| formula | symmetry | theory | estimated Ce³⁺ 5d–4f photoluminescence (PL) energy [eV] |
|---|---|---|---|
| Lu2O4Sr | #62 | an estimate of Ce³⁺'s light (r2SCAN+U ΔSCF and a learned potential's force constants, scaled to measurement) | 2.30 |
| CaMgW2O8 | P21/c | an estimate of Ce³⁺'s light (PBEsol ΔSCF and a learned potential's force constants, scaled to measurement) | 3.15 |
| Al2BeO7Y2 | #113 | an estimate of Ce³⁺'s light (r2SCAN+U ΔSCF and a learned potential's force constants, scaled to measurement) | 2.82 |
| La2MgHfO6 | R-3 | an estimate of Ce³⁺'s light (r2SCAN+U ΔSCF and a learned potential's force constants, scaled to measurement) | 3.35 |